Calculated properties

With DFT (r2SCAN), we obtain for Nb6O12I7 (C2/m) a volume of 26.4 Å³ per atom.

Calculations on NbFeSb (F-43m) with PET-OMat-S+D3(BJ) (machine-learned potential) yield a volume of 17.1 Å³ per atom.

With r²SCAN+rVV10, we obtain for KLiSi2O5 (P21) a volume of 12.8 Å³ per atom. Experimentally, it has a volume of 12.99 Å³/atom (150 K, diffraction).

With DFT (r2SCAN), we obtain for Be3P2 (beryllium phosphide) (I-42d) a volume of 13.2 Å³ per atom.

With PET-MAD-S 1.6 (machine-learned potential), we obtain for the Cu-Al compound CuAl6 (R-3) a volume of 15.1 Å³ per atom.

Calculations on Y2Sc2AlN5 (yttrium scandium aluminum nitride) (R3m) with PET-OMAD-S (machine-learned potential) yield a volume of 11.8 Å³ per atom.

Calculations on NiTiF6 (nickel titanium fluoride) (R-3) with r²SCAN+U+rVV10 yield a volume of 11.9 Å³ per atom.

Calculations on Hf(SCN)2S (C2/m) with r²SCAN+rVV10 yield a volume of 21.3 Å³ per atom.

Calculations on UW3B6 (uranium tungsten boride) (P-6m2) with DFT (r2SCAN) yield a volume of 10.3 Å³ per atom.

Calculations on Mg3ZnO4 (magnesium zinc oxide) (P4/mmm) (-1.6% (001) biaxial strain) with DFT (PBEsol) yield a volume of 9.3 Å³ per atom.

With r²SCAN+rVV10, we obtain for Nb2TeI3 (C2/m) a volume of 30.3 Å³ per atom.

Calculations on Y3GaO6 (Cmc21) with hybrid DFT (HSE06) yield a volume of 13.2 Å³ per atom.